Calculated properties

We ran DFT (LDA) on MgAu2Al (Fm-3m) and found that its V/N is 16 Å3/atom.

When Ca8Au2Zn (Cm) is calculated with DFT-r2SCAN, the V/N is 33 Å3/atom.

When BaSn4Sb2 (R-3m) is calculated with r²SCAN+rVV10, the V/N is 32 Å3/atom.

When InPa2S6 (P-3) is calculated with r²SCAN+rVV10, the V/N is 20 Å3/atom.

Experiment gives P4N4Cl8 (Pnma) a volume of 23.65 Å³/atom (diffraction). When P4N4Cl8 (P42/n) is calculated with r²SCAN+rVV10, the V/N is 21 Å3/atom.

As measured, MgMoO4 (C2/m) has a volume of 13.23 Å³/atom (293 K, diffraction). When wolframite-type MgMoO4 (P2/c) is calculated with r²SCANh, the V/N is 11 Å3/atom.

We ran r²SCAN+U on Bi2FeO6 (P42/mnm) and found that its V/N is 13 Å3/atom.

When Y2P (Pnma) is calculated with DFT-r2SCAN, the V/N is 25 Å3/atom.

We ran HSE06+D3 on Al3GaTe10 (P1) and found that its V/N is 33 Å3/atom.

When Sc2CoIn (P4/mmm) is calculated with DFT-HSE06, the V/N is 20 Å3/atom.

When V3RuIr2 (P4/mmm) is calculated with DFT-r2SCAN, the V/N is 14 Å3/atom.

When ordered TaHfGe0.5Si0.5 (P4mm) is calculated with PET-MAD-S 1.6 (machine-learned potential), the V/N is 18 Å3/atom.

When AlCrV2O6 (R3) is calculated with r²SCAN+U, the V/N is 10 Å3/atom.

When Cd2PbSiAs4 (I-4) is calculated with r²SCAN+rVV10, the V/N is 26 Å3/atom.

We ran DFT-HSE06 on Sr2Pb3O8 (C2/m) and found that its V/N is 16 Å3/atom.

When CrTiN2 (R-3m) is calculated with DFT-r2SCAN, the V/N is 9 Å3/atom.

We ran HISS on Ba2Li6In (P-3m1) (uniaxial [0001] strain of +3%) and found that its V/N is 30 Å3/atom.

Experimentally, Y2O2(O2) (P21/c) has a volume of 17.16 Å³/atom (diffraction). When Y2O2(O2) (C2/m) is calculated with DFT-r2SCAN, the V/N is 13 Å3/atom.

We ran DFT-r2SCAN on Ba2Au2SnAs (P-6m2) and found that its V/N is 30 Å3/atom.

We ran GFN1-xTB (tight binding) on ordered Si0.4Ge0.6 (Imma) and found that its V/N is 23 Å3/atom.

When V2In (I4/mmm) is calculated with DFT-PBEsol, the V/N is 16 Å3/atom.

We ran HSEsol on ordered Zr0.5Ti0.5Cu2In (P4/mmm) and found that its V/N is 15 Å3/atom.

We ran DFT-HSE06 on CaRh2GaSi (I4mm) and found that its V/N is 17 Å3/atom.

When the random-alloy phase of Hf0.95Sn0.05O2 (P21/c) is calculated with DFT-r2SCAN, the V/N is 12 Å3/atom.

We ran r²SCAN+D3(BJ) on delta-Sb2Te and found that its V/N is 32 Å3/atom.

We ran DFT-r2SCAN on UCu2As2 (P-3m1) and found that its V/N is 19 Å3/atom.

When ZnPdTeO6 (P42nm) is calculated with r²SCAN+rVV10, the V/N is 11 Å3/atom.

We ran r²SCAN+rVV10 on MoAl12 (Im-3) and found that its V/N is 16 Å3/atom.

Experiment gives unstrained Nb3Si (Pm-3m) a volume of 18.79 Å³/atom (diffraction). When A15 Nb3Si (Pm-3n) (-1.5% biaxial strain in the (001) plane) is calculated with DFT-r2SCAN, the V/N is 16 Å3/atom.

We ran SevenNet-0 (machine-learned potential) on Sc2IrCoGa4 (Amm2) (-2% biaxial strain in the (001) plane) and found that its V/N is 16 Å3/atom.

When RuAl2 (I4/mmm) (uniaxial [001] strain of +1%) is calculated with DFT-HSE06, the V/N is 14 Å3/atom.

When MnPd2Ag (P4/mmm) (at 16 GPa) is calculated with HSEsol, the V/N is 14 Å3/atom.